Simulation summary

Within r²SCAN+U, LiFeSi2O6 (P21/c) (at 600 K) is found to have an a-axis lattice thermal conductivity of 2.1 W m-1 K-1, a κ_ph ∥ b of 2.6 W m-1 K-1 and a phonon thermal conductivity parallel to c of 4.0 W m-1 K-1. rhombohedral BiMgCaI (R3̄m, No. 166) was studied in r²SCAN+rVV10, where its valence-band hole effective mass within the ab plane equals 0.55 m_e. Within DFT (r2SCAN), NbNiRuPt (Pmmm) is found to have a Fermi-level DOS including spin-orbit effects of 0.38 per eV per atom and a binding energy per atom relative to free atoms (SOC included) of 5.98 eV/atom. Within hybrid DFT (HSE06), Cd_{Ti} (next to 10 Pd and 4 Ti) in tetragonal Pd₅Ti₃ (P4/mmm, No. 123) (1 of 12 replaced) is found to have a substitution energy E_sub of 1.56 eV. La4AsS3 (Pm-3m) was studied in r²SCAN+rVV10, where its lanthanum 5d density of states at the Fermi energy per eV per lanthanum atom equals 0.66, its lanthanum 4f density of states at the Fermi energy per eV per lanthanum atom equals 0.15, its arsenic 4s density of states at the Fermi energy per eV per arsenic atom equals 0.002, its arsenic 4p density of states at the Fermi energy per eV per arsenic atom equals 0.099 and its sulfur 3p density of states at the Fermi energy per eV per sulfur atom equals 0.054. triclinic MnP₂O₇ (P1̄, No. 2) was studied in r²SCAN+U shifted to the HSE06 gap, where its refractive index in the long-wavelength limit equals 1.91, its high-frequency relative permittivity equals 3.64, its refractive index n (λ = 589 nm) equals 1.99, its optical birefringence (λ → ∞) equals 0.113, its Δn(589 nm) equals 0.148 and its Abbe's number equals 14. Within G0W0+BSE, Ba2LaTaO6 (I4/m) (remark: doubtful) is found to have a lowest direct exciton binding energy of 0.618 eV, an optical gap (lowest bright exciton) of 5.219 eV and a n at 589 nm including e–h interaction of 2.136. rhombohedral KSbO₃ (R3̄, No. 148) (temperature: 300) was studied in Boltzmann equation in PET-MAD, on a structure that the potential relaxed and DFT didn't, where its average phonon thermal conductivity at 300 K from Boltzmann transport with an ML potential equals 6.27 W m-1 K-1, its lattice thermal conductivity along the most conductive direction at 300 K from the Boltzmann transport equation with a machine-learned potential equals 7.93 W m-1 K-1, its phonon thermal conductivity κ_ph in the direction where it is lowest, from the Boltzmann equation with an ML potential at 300 K equals 2.95 W m-1 K-1, its ratio of κ_L along the most conductive direction to that along the least conductive at 300 K (Boltzmann transport, ML interatomic potential) equals 2.69, its directionally averaged lattice thermal conductivity κ_L of the isotopically pure crystal at 300 K from the phonon BTE with an ML potential equals 6.30 W m-1 K-1 and its average phonon linewidth-to-frequency ratio at 300 K from the Boltzmann transport equation with a machine-learned interatomic potential equals 1.65 %. Within r²SCAN+rVV10, Os(0001) on a LiGaO₂(010) substrate (remark: this method failed a lab check: a work of adhesion's change between two substrates) is found to have a W_sep of 1.57 J/m^2, a work of adhesion (limited to the metal's work of cohesion) of 1.57 J/m^2 and an equilibrium wetting angle θ_eq of 125 degrees. monoclinic PbAg₂Cl₄ (C2/m, No. 12) was studied in r²SCAN+rVV10, where its effective mass of holes at 11° to the ab-plane normal equals 0.91 m_e, its hole effective mass along the b axis equals 2.8 m_e and its valence-band hole effective mass at an angle of 11° to a equals 3.5 m_e. Within DFT (r2SCAN), rhombohedral Ni₇Fe₂Y₃ (R3̄m, No. 166) is found to have a C11 of 213 GPa, a C12 of 85.6 GPa, a C13 of 87.5 GPa, a C33 of 245 GPa, a C44 of 56.8 GPa and a C14 of 10.0 GPa. Within hybrid DFT (HSE06), V5IrGa2 (I4/mmm) is found to have a mean density of states in a window of roughly ±0.4 eV centred on E_F of 0.647 states/eV per atom. triclinic MoK₂BrCl₆ (P1, No. 1) was studied in r²SCAN+U+rVV10, where its site-projected magnetic moment of Mo equals 1.37 μB and its site-projected magnetic moment of Br equals -0.50 μB. tetragonal Sn₃Ge₂C (I4̄m2, No. 119) (-1% uniaxial strain parallel to [001]) was studied in HSE12s, where its V/N equals 23.7 Å³ per atom. Au5Cu4Ga2 (C2/m) was studied in DFT (PBEsol), where its mean density of states in a window of roughly ±0.4 eV centred on E_F equals 0.285 states/eV per atom, its Hill shear modulus equals 27.48 GPa, its polycrystalline Young's modulus (Hill) equals 77.72 GPa, its Voigt-Reuss-Hill Poisson ratio ν_VRH equals 0.414, its polycrystalline longitudinal elastic wave velocity v_l equals 3.634 km/s and its isotropic aggregate V_S equals 1.393 km/s. rhombohedral ordered Mg₀.₈Zn₀.₂O (R3̄m, No. 166) was studied in DFT (PBEsol), where its lowest Γ-point phonon frequency excluding acoustic modes (imaginary reported as negative) equals 112.8 cm^-1, its direction-averaged optical dielectric constant equals 3.490, its mean κ_lat (T = 300 K) equals 13.40 W m-1 K-1, its phonon thermal conductivity κ_ph in the plane normal to c at 300 K equals 16.41 W m-1 K-1, its lattice thermal conductivity in the c direction at 300 K equals 7.360 W m-1 K-1 and its direction-averaged lattice contribution to the thermal conductivity at 300 K with every element isotopically pure equals 14.06 W m-1 K-1. Within hybrid DFT (HSE06), rhombohedral Mg₃Li₂Si₂ (R3m, No. 160) is found to have a V/N of 18.2 Å³ per atom. Within r²SCAN+rVV10, the β-K₂SO₄(010)/cubic InP(110) interface is found to have a W_sep of 0.529 J/m^2, a shortest film–substrate distance of 2.27 angstrom and an interface dipole potential of -1.27 eV. Within DFT (PBEsol), a thin film exposing the (001) face of MgAs₂ (ca. 8 Å thick, outermost arsenic exchanged for phosphorus) is found to have a calculated minimum direct band gap of 1.131 eV. ScTiRu2 (Fm-3m) was studied in DFT (r2SCAN), where its interband contribution to ε_2 at 3 eV equals 28 and its interband contribution to ε_2 at 5 eV equals 15. Within DFT (r2SCAN), tetragonal Fe₈V₄Tb (I4/mmm, No. 139) is found to have a heat of formation of -0.04 eV/atom. Within r²SCAN with HSE06 band edges, largely disordered CaCd on an amorphous ZrO₂ substrate (remark: a learned potential made the glass; doubtful) is found to have an E_F − E_v at the interface of 4.357 eV. tetragonal AuMn₂ (I4/mmm, No. 139) was studied in DFT (r2SCAN), where its V/N equals 15.6 Å³ per atom. Experimentally, AuMn2 (I4/mmm) has a volume of 15.76 Å³/atom (diffraction). Within DFT (r2SCAN), Pd3Ga (I4/mcm) is found to have an unscreened intraband plasma energy of 4.47 eV, a plasmonic FOM (−Re ε/Im ε) at 633 nm of 0.08, a solar absorptance of an opaque sample of 39 %, a visible light transmission (VLT) through a 10 nm film of 20 %, a bandwidth of hyperbolic dispersion of 0.00 eV and a ⟨ε_2^inter⟩ (800–2500 nm) of 36.